Computed values

vdW-DF2 gives L21 ScPd2Al a cell volume per atom of 17.6 Å³ per atom.
DFT (PBE) gives the Mn-Fe compound MnFe3 in P63/mmc a computed energy band gap of 0.00 eV.
r²SCAN+rVV10 gives magnesium indium telluride (MgIn2Te4) in I-42m a mass density of 5.17 g cm⁻³, a formation energy with respect to competing phases of -7 meV atom⁻¹ and an energy of cohesion of 3.05 eV per atom. In experiments on it, the density is 5.39 g/cm³ (β-Cu2HgI4 type).
r2SCAN meta-GGA gives yttrium nickel phosphide (YNiP) in P-6m2 an enthalpy of formation of -1.33 eV per atom.
r2SCAN meta-GGA gives rubidium promethium fluoride (RbPmF4) in P4/mmm an enthalpy of formation of -3.97 eV per atom.
HSE06 hybrid DFT predicts that K2Lu2SnO6 in Cmcm has a computed energy band gap of 4.66 eV.
r2SCAN meta-GGA gives CsTlHfF6 in P-3 a mass density of 6.27 g cm⁻³, a formation energy with respect to competing phases of 13 meV atom⁻¹ and an energy of cohesion of 5.03 eV per atom.
r2SCAN meta-GGA predicts that thorium tantalum nitride (ThTaN3) in Pm-3m has an enthalpy of formation of -1.49 eV per atom.
r2SCAN meta-GGA gives tantalum carbide (Ta3C2) in R-3m a cell volume per atom of 12.7 Å³ per atom.
DFT (PBE) predicts that ordered Hf0.75Zr0.25C in Pm-3m has a density of states within about 0.4 eV of the Fermi energy of 0.148 states/eV per atom and an excess enthalpy over a mechanical mixture of Fm-3m ZrC and Fm-3m HfC of 1.246 meV atom⁻¹.
MS2 gives Cu2O in Pn-3m (+1% biaxial strain in the (001) plane) a direction-averaged hole mass m_h (harmonic mean) of 0.350 m₀. Measurements on unstrained Cu2O (cuprite, Pn-3m) find a hole mass of 0.575 m_e (time-resolved cyclotron resonance).
PET-MAD-S 1.6 (machine-learned potential) gives calcium fluoride (CaF2) in Fm-3m ((001) in-plane biaxial strain of -3%) a directionally averaged lattice thermal conductivity κ_L at 300 K of 12.56 W/(m K), a lattice thermal conductivity perpendicular to the c axis at 300 K of 12.17 W/(m K), a c-axis lattice thermal conductivity at 300 K of 13.34 W/(m K) and an isotopically pure lattice thermal conductivity κ_pure at 300 K, averaged over x, y and z of 12.64 W/(m K). In the lab, unstrained CaF2 (Fm-3m) shows a thermal conductivity of 9.7 W/(m K) (295 K, two-strip method). In the lab, unstrained CaF2 (fluorite, Fm-3m) shows a thermal conductivity of 9.7 W/(m K) (300 K) and a thermal conductivity of 9.71 W/(m K).
r²SCAN+U gives manganese tungsten oxide (MnWO4) in Cmcm a maximum local magnetic moment of 4.20 μ_B, a μ_0M_s of 0.00 T and a ferromagnetic stabilization energy relative to the lowest competing magnetic order of -6 meV per magnetic atom. In the lab, MnWO4 (P2/c) shows an ordered moment of 4.42 μB (for Mn).
r2SCAN meta-GGA predicts that zirconium niobium carbide (Zr2Nb5C2) in P4/nmm has an enthalpy of formation of -0.43 eV per atom.
a learned potential, quasi-harmonic to first order, on a structure that the potential relaxed and DFT didn't gives the Pd-Sn compound Pd2Sn in Pnma an axial thermal expansivity (1/c)(dc/dT) at 300 K from an ML potential of 11.8 ppm/°C.
r2SCAN meta-GGA gives sodium tin phosphide (NaSnP) in R3m a high-frequency relative permittivity of 8.97, a lowest optical phonon frequency of 99 cm⁻¹, a wavenumber of the highest vibrational mode at the Brillouin zone center with TO–LO splitting of 323 cm⁻¹ and a frequency of Na vibrating in phase with its periodic images of 118 cm⁻¹.
rev-vdW-DF2 gives In2PH4I3 in P3m1 a computed E_g (direct) of 2.30 eV.
HSE06@PBE predicts that ordered Cd0.5Zn0.5Te in P-4m2 has a computed min. direct gap of 1.731 eV.
r²SCAN+U gives lithium chromium oxide (Li3Cr2O5) in P1 a mass density of 4.02 g cm⁻³ and a formation energy with respect to competing phases of 26 meV atom⁻¹.
G0W0 with spin-orbit coupling gives zinc-blende ZnS in F-43m a computed energy band gap of 3.72 eV. Experimentally, it has a band gap of 3.6 eV (sphalerite).
r2SCAN meta-GGA gives the Zr-Ga compound ZrGa2 in Cmmm a mass density of 7.21 g cm⁻³, a formation energy with respect to competing phases of 25 meV atom⁻¹ and an electronic density of states at the Fermi level N(E_F) of 0.29 per eV per atom.
EAM (force field) gives the Ni-Cu-Al compound NiCu2Al in F-43m a bulk modulus B_0 of 110 GPa.
HSE06@PBE gives rubidium indium sulfide (RbInS2) in I-42d (same cell size and shape as KInS2) a computed min. direct gap of 3.096 eV.
GFN1-xTB (tight binding) gives ordered Ge0.5Si0.5C in R3m a computed energy band gap of 0.72 eV.
PBEsol+DMFT at 600 K, paramagnetic gives K6TcAs3O in P63mc (double counting: following, kelvin: 600) a PM-phase electronic gap within DMFT of 0.0 eV, a DMFT long-time local moment along one axis in the paramagnetic state, maximum over sites of 1.2 μ_B and a largest equal-time local moment along one axis in DMFT of 2.02 μ_B.
r²SCANh predicts that Li3TlCl6 in R3 has a computed E_g (direct) of 3.60 eV, a computed E_gap with SO coupling of 3.50 eV, a mass density of 3.44 g cm⁻³ and a formation energy with respect to competing phases of 11 meV atom⁻¹.
PBEsol+DMFT at 600 K with a fixed double counting predicts that lanthanum iron silicide (LaFe2Si2) in I4/mmm (double counting: fixed, kelvin: 600) has a DMFT magnetic-ion character of the band-edge states (lesser of the two edge values, 0 if there is no gap or a broad band defines it) of 0.0 %.
DFT (PBEsol) predicts that the (001) surface plane of niobium vanadium silicide (NbV2Si6) in C222 (19.2 Å thick layer) has a computed energy band gap of 0.00 eV.
rVV10 predicts that GeSe in R3m has a bulk modulus B_0 of 38 GPa. As measured, GeSe (Pnma) has a bulk modulus of 37.9 GPa.
DFT (PBEsol) predicts that CaCu5-type LaCu5 has an intrinsic resistivity at 300 K of 22.5 μΩ cm.
r²SCAN+U gives Na3Mn2Cl5F2 in C2/m a mass density of 2.55 g cm⁻³.
AM05 gives the (11-20) surface plane of indium gallium aluminum nitride (InGaAl2N4) in P3m1 (4.9 Å thick layer) a surface electron affinity of 4.11 eV.